DFT results

LiIr$_{2}$Ge (space group Fm$\bar{3}$m, cubic) by r²SCAN → electrical resistivity at 300 K 3 μΩ·cm
Ba$_{2}$Pb$_{2}$Ti$_{3}$O$_{10}$ (space group C2, monoclinic) by r²SCAN+rVV10 → cell volume per atom 13 Å³ per atom
Ti3CAs (space group Cmcm) by r²SCAN → mass density 5.59 g/cm3, formation energy with respect to competing phases -44 meV per atom, cohesive energy 5.94 eV atom⁻¹, density of states at the Fermi level 0.46 per eV per atom
rock-salt lanthanum arsenide by GGA-PBE → cell volume per atom 30 Å³ per atom; vs measured: volume 28.72 Å³/atom (diffraction)
Y$_{2}$Pt$_{2}$Ge$_{3}$As (space group Immm, orthorhombic) by r²SCAN → formation enthalpy -0.9 eV atom⁻¹
Lu$_{2}$MgZrO$_{6}$ (space group P2$_{1}$/c, monoclinic) by HSE → cell volume per atom 12 Å³ per atom
LaPt$_{2}$B (space group P6$_{2}$22, hexagonal) by r²SCAN → electrical resistivity at 300 K 49 μΩ·cm
fluorite-type niobium dihydride (space group Fm$\bar{3}$m, cubic) by r²SCAN → mass density 6.71 g/cm3, formation energy with respect to competing phases -132 meV per atom, cohesive energy 3.97 eV atom⁻¹, density of states at the Fermi level 0.31 per eV per atom; vs measured: cohesive energy 4.13 eV per atom